Rb2SbSiF9 [R3m]
functional: hybrid DFT (HSE06)
calculated band gap: 7.00 eV

Zr6PdAl [#200]
functional: r²SCAN+rVV10
volume: 20.5 Å³ per atom

Mg2Ru2Ge [#127]
functional: DFT (r2SCAN)
mean ε2 of the transitions between bands from 800 to 2500 nm: 16.7
mean absorption of a small sphere in water from 700 to 1350 nm: 4.0 μm² per μm³
mean absorption of a small sphere in water from 400 to 700 nm: 18.1 μm² per μm³

calcium fluoride [#225], under biaxial strain of -2% in the (001) plane
functional: DFT-PBE
volume: 13.6 Å³ per atom
observed: unstrained CaF2 (Fm-3m): volume 13.59 Å³/atom (298 K, diffraction)

PaO2Cl [#63]
functional: r²SCAN+rVV10
volume: 19.5 Å³ per atom

CaRh2 [#227], at 2.5 gigapascals
functional: DFT-PBE
lowest optical phonon at the zone centre (negative if imaginary): 92.03 cm⁻¹

LiZnP [F-43m], at 8 GPa
functional: DFT (r2SCAN)
mean electron mass: 0.31 electron masses

Rb2ICl [#123]
functional: DFT-PBEsol
shear modulus (Hill average): 6.36 GPa
Young's modulus (Hill average): 16.36 GPa
highest zone-centre vibration of the computed cell: 107.0 cm⁻¹
energy of mixing from RbCl and RbI in the Fm-3m structure: 46.93 meV/atom
Poisson's ratio (Hill average): 0.287
longitudinal speed of sound in a polycrystal: 2.565 km/s